MS2 run on witherite (BaCO3) [Pnma] finished: average volume per atom = 15.3 A^3/atom [experiment: volume = 15.19 Å³/atom (diffraction)]
HSE06 hybrid DFT run on BaPt2As [I-42d, no. 122], at a pressure of 1 GPa finished: average volume per atom = 27.3 A^3/atom
r2SCAN meta-GGA run on Ba3Ag2In [P4/mmm, no. 123] finished: average volume per atom = 35.5 A^3/atom
r2SCAN meta-GGA run on Rh2GeAs [Pmc2_1, no. 26] finished: average volume per atom = 15.3 A^3/atom
r2SCAN meta-GGA run on FeIrPt2 [I4/mmm, no. 139] finished: average volume per atom = 14.5 A^3/atom
DFT-LDA run on Au5Zn [C2/m, no. 12] finished: average volume per atom = 16.0 A^3/atom
r2SCAN+rVV10 run on Ag2ZnSnS3 [C2, no. 5] finished: average volume per atom = 20.7 A^3/atom
r2SCAN+rVV10 run on C24H32N2O4 [P-1, no. 2] finished: average volume per atom = 8.3 A^3/atom
r2SCAN meta-GGA run on Ir3Ga [Imm2] finished: average volume per atom = 14.2 A^3/atom
r2SCAN+rVV10 run on HgAl2Se2Te2 [C2, no. 5] finished: average volume per atom = 28.9 A^3/atom
r2SCAN meta-GGA run on BaPd2Zn9 [I4_1/amd, no. 141] finished: average volume per atom = 16.8 A^3/atom
GGA-PBEsol run on InGaAsSb [Cc] finished: average volume per atom = 28.2 A^3/atom